{"formula": "In2La6CN", "sg": "Fm-3m, no. 225", "xc": "r²SCAN", "bulk modulus [GPa]": 64}
{"formula": "strontium nitrate", "sg": "Pa-3, no. 205", "measured": "bulk modulus = 33.7 GPa (at 293 K)", "xc": "r2SCAN+D4", "bulk modulus [GPa]": 39}
{"formula": "CdZnSeS", "sg": "R3m", "xc": "r²SCAN", "bulk modulus [GPa]": 60}
{"formula": "V4CoNiO12", "sg": "P1, no. 1", "xc": "r2SCAN+U", "bulk modulus [GPa]": 67}
{"formula": "AlTi3O", "sg": "Cmcm, no. 63", "xc": "r²SCAN", "bulk modulus [GPa]": 155}
{"formula": "TiHfCN", "sg": "R3m, no. 160", "xc": "r²SCAN", "bulk modulus [GPa]": 264}
{"formula": "Cd3HgS3Se", "sg": "R3m, no. 160", "xc": "B3LYP", "bulk modulus [GPa]": 50}
{"formula": "BaLi4Sb2", "sg": "R-3m, no. 166", "xc": "GGA-PBEsol", "bulk modulus [GPa]": 31}